## GdGa<sub>3</sub>O<sub>6</sub> (space group R3, no. 146), under uniaxial strain of +2.4% in the [0001] direction
MGGAC results
maximum local spin moment: 6.794 μ_B

## cesium tungstate (space group C2/m, no. 12)
r²SCAN results
VB1–VB2 splitting: 0.00 eV

## RbY<sub>2</sub>AgSe<sub>4</sub> (space group Cmcm, no. 63)
HSE results
theoretical E<sub>g</sub>: 1.97 eV

## Ba<sub>2</sub>CaTi<sub>3</sub>O<sub>9</sub> (space group P4/mmm, no. 123)
r²SCAN+rVV10, without spin-orbit coupling, over all directions results
electron effective mass: 0.71 m₀

## tetragonal Ga<sub>2</sub>Te<sub>5</sub>(101)/cubic SrTiO<sub>3</sub>(110) interface
r²SCAN+rVV10 results
W<sub>sep</sub>: 0.78 J/m²
shortest distance across the interface: 1.88 Å
interface dipole potential: 0.84 eV

## Ta<sub>2</sub>NbPt<sub>3</sub> (space group Pmma, no. 51)
r²SCAN results
bare intraband plasma frequency ħω_p: 4.83 eV
lowest bare plasma energy over all polarisations: 3.37 eV
ħω of the lowest plasmon: 14.45 eV
negative of the ratio of the real to the imaginary part of the permittivity at 633 nm: 0.15
solar absorptivity of the opaque material: 37 %
daylight transmission at 10 nm thickness: 17 %

## SrPdZn<sub>2</sub>Si (space group Imm2, no. 44)
r²SCAN results
plasma energy: 4.97 eV
root-mean-square Fermi velocity: 6.52 ×10⁵ m/s
ρλ: 14.6 ×10⁻¹⁶ Ω m²
lowest plasma frequency ω<sub>p</sub>: 4.40 eV
plasma frequency along the direction where it is highest: 5.34 eV
best-axis ρλ: 12.9 ×10⁻¹⁶ Ω m²

## Rb2Se3 (space group Cmc21)
r²SCAN + spin-orbit coupling results
hole-band spin splitting: 14 meV
energy separation of the spin-split conduction bands: 0.00 meV

## BaFeN2 (space group Cmce), (010) surface, ending in Fe over 2 N, from the bulk band edges
HSE results
surface ionization potential (IP): 4.34 eV

## Fe4GeAs3 (space group Pm)
r²SCAN results
As 4s electron count per atom (filled states): 1.7
band center ε_4s − E<sub>F</sub> of occupied As states: -12.06 eV
As 4p electron count per atom (filled states): 3.7
band center ε_4p − E<sub>F</sub> of occupied As states: -4.54 eV

## CaAlF<sub>6</sub> (space group Fm-3m, no. 225), under uniaxial strain of -0.75% in the [111] direction
GGA-PBEsol results
V/N: 16.4 Å3/atom

## CrIn<sub>2</sub>Se<sub>4</sub> (space group Imma, no. 74), neutral In-on-Cr antisite, 28-atom supercell, referenced to the pure elements
r²SCAN results
E<sub>form</sub>: 0.68 eV

## NiAs-type CrSb (space group P63/mmc)
GGA-PBEsol results
ρ (I ∥ a) at 300 K: 32 μΩ cm
ρ<sub>c</sub>(300 K): 45 μΩ cm
measured: resistivity = 52.7 μΩ cm (single crystal, in the basal plane, 300 K, AC four-point), resistivity = 57 μΩ cm (300 K)

## Ba<sub>2</sub>Nd<sub>2</sub>Fe<sub>4</sub>O<sub>11</sub> (space group Cmmm, no. 65)
r²SCAN+U results
m<sub>h</sub>* (∥ c): 1.5 m₀
a-axis hole mass m<sub>h</sub>,a: 1.7 m₀
m*<sub>h</sub>,b: 36 m₀

## Nb<sub>8</sub>PdSi<sub>2</sub>Sb<sub>4</sub> (space group I-42m, no. 121)
r²SCAN results
electronic DOS at the Fermi energy: 0.52 per eV per atom

## ordered SrMg<sub>0.5</sub>Zn<sub>1.5</sub>Ag<sub>2</sub> (space group P-4m2, no. 115)
r²SCAN results
closest Ag–Zn contact distance: 2.63 Å
closest Mg–Ag contact distance: 2.75 Å
closest Sr–Zn contact distance: 3.39 Å

## TaVB<sub>3</sub> (space group Cmcm, no. 63)
r²SCAN results
zz component of the Ta electric-field-gradient tensor in its principal axis system: 8.03 ×10²¹ V/m²
η<sub>Q</sub>(Ta): 0.37
Ta NQCC (absolute value): 616 MHz
max. NQR freq. (Ta): 130 MHz
zz component of the V electric-field-gradient tensor in its principal axis system: -2.51 ×10²¹ V/m²
η<sub>Q</sub>(V): 0.21

## Mn4CrF10 (space group R-3m)
HSE results
theoretical direct gap E<sub>g</sub>^dir: 2.93 eV

## ErAgS<sub>2</sub> (space group I4<sub>1</sub>md, no. 109)
r²SCAN results
closest Er–S contact distance: 2.69 Å
closest Ag–S contact distance: 2.70 Å

## orthorhombic CuMgO₂ (space group Cmme)
DFT-LDA results
V/N: 9.0 Å3/atom

## Co<sub>5</sub>B<sub>16</sub> (space group Pmma, no. 51), (001)-oriented surface, top layer B (out of 3 B), then B, 2 Co, a half layer of B, 2 B, 4 B, 2 B (out of 3 B) and 2 B
r²SCAN results
γ<sub>surf</sub>: 2.60 J/m²

## Mn<sub>5</sub>Cr<sub>4</sub>O<sub>12</sub> (space group P-1, no. 2)
r²SCAN+U results
V/N: 10.9 Å3/atom

## Li<sub>8</sub>Sr<sub>3</sub>Ca<sub>3</sub>CuP<sub>3</sub>N<sub>12</sub> (space group P2<sub>1</sub>, no. 4)
r²SCAN+U, at the ground state's structure results
predicted Ce³⁺ 5d level position below the host CBM: 0.72 eV

## V<sub>2</sub>Se<sub>9</sub> (space group C2/c, no. 15)
HSE results
theoretical direct gap E<sub>g</sub>^dir: 1.74 eV